Computed values

Calculations on ScPSO7 [P1] with HSE06 yield a calculated energy gap of 6.67 eV.

With r2SCAN, we obtain for GaAlP2 [R3m] (at the lattice parameters of GaAlAs2) an average electron effective mass of 0.13 m0.

With r2SCAN, we obtain for TiS2 [I4_1/amd] a calculated density of 3.089 g/cc, an average nearest-neighbor distance ⟨dNN⟩ of 2.387 Å, a unit cell dimension a of 4.829 Å, a c of 10.33 Å and an average distance from the S site to its 3 nearest neighbors of 2.411 Å. Experimentally, TiS2 (P-3m1) has a density of 3.22 g/cm³ (293 K).

With HSE06, we obtain for Th3Ni3Sb4 [I-43d] a calculated energy gap of 1.02 eV.

Calculations on ZrSb [Fm-3m] with PBE yield a magnetic moment of 0.00 μB/atom.

With r2SCAN+rVV10, we obtain for Tl2CdGeTe4 [I-42m] a ΔHf of -0.33 eV atom⁻¹.

Calculations on rhombohedral BaTiO3 [R3m] (+1% biaxial strain in the (0001) plane) with PBEsol yield a wavenumber of the lowest-lying optical phonon at the Brillouin zone centre (negative if imaginary) of 157.8 cm⁻¹.

With HSE06, we obtain for Nowotny–Juza LiZnP a B (HSE06) of 69 GPa, a shear modulus calculated with the HSE06 hybrid functional of 56 GPa and a HSE06 Young's modulus of 132 GPa.

Calculations on ringwoodite (Mg2SiO4) (5 GPa) with rigid-ion Morse (force field) yield an average volume per atom of 9.4 Å^3/atom. As measured, Mg2SiO4 (Fd-3m) at ambient pressure has a volume of 9.36 Å³/atom (diffraction).

Calculations on Hg5O [R-3m] with r2SCAN+rVV10 yield a solar absorptance of a flat surface of 41 %, a plasmonic quality factor −ε1/ε2 at 633 nm of 1.25, a spectral reflectance at 633 nm of 39 %, a daylight transmittance at a film thickness of 10 nm of 45 %, a reflectance difference between polarizations at 633 nm of 72 points and a ratio of the second-largest to the largest principal plasma energy of 0.89.

With r2SCAN+D4, we obtain for Y2(CN2)3 [C2/m] a calculated density of 3.56 g/cc and an energy relative to competing phases of -222 meV atom⁻¹.

Calculations on PbGeO4 [Cmmm] with HSE06 yield a calculated energy gap of 1.03 eV.

Calculations on CaCuP [P6_3/mmc] with SCAN (remark: doubtful: the gap is so narrow that the bands may be crossed or inverted) yield a calculated Eg^dir of 1.077 eV.

With r2SCAN+rVV10, we obtain for K2VMo5S6 [Pm] a magnetic moment of 0.00 μB/atom.

With r2SCAN, we obtain for Ca4Fe4O11 [Pm] a maximum atomic magnetic moment μ_max of 3.67 Bohr magnetons, a spontaneous magnetization of 0.00 T and a magnetic energy difference ΔE = E_other − EFM (lowest-energy other order) of -179.2 meV per magnetic atom.

Calculations on O3-NaCoO2 with PET-OMAD-S (machine-learned potential) yield a GH of 84.73 GPa, an aggregate Young's modulus Y (VRH) of 214.3 GPa, an elastic stiffness constant C11 of 311.6 GPa, an elastic stiffness constant C12 of 95.73 GPa, an elastic stiffness constant C13 of 90.36 GPa and an elastic stiffness constant C33 of 213.4 GPa.

Calculations on RuAsTe [P21/c] with r2SCAN yield a calculated minimum direct energy gap of 1.37 eV.

With r2SCAN, we obtain for Nb4FeBe [P4/mcc] a calculated density of 7.81 g/cc, a cohesive energy of the solid of 5.70 eV atom⁻¹ and a N(EF) of 0.914 per eV per atom.

With PBE+D3(BJ), we obtain for CaF2 [Fm-3m] (uniaxial strain ∥ [110]: +0.75%) a wavenumber of the lowest-lying optical phonon at the Brillouin zone centre (negative if imaginary) of 239.2 cm⁻¹.

Calculations on alpha-Li2O (10 GPa) with GLLB-SC yield an average electron effective mass of 0.56 m0.

Calculations on CsGdS2 [P6_3/mmc] with PBE yield a magnetic moment of 0.00 μB/atom.

With r2SCAN+U, we obtain for NaFe2O3 [Pc] a maximum atomic magnetic moment μ_max of 3.91 Bohr magnetons, a spontaneous magnetization of 0.00 T and a magnetic energy difference ΔE = E_other − EFM (lowest-energy other order) of -37 meV per magnetic atom.

With PBE+D3(BJ), we obtain for a free-standing 2D crystal of TaSSe [R3m] (4L) a cleavage energy Ecl of 0.59 J/m2.

With r2SCAN+rVV10, we obtain for TlTaOCl4 [C2] a ΔHf of -1.87 eV atom⁻¹.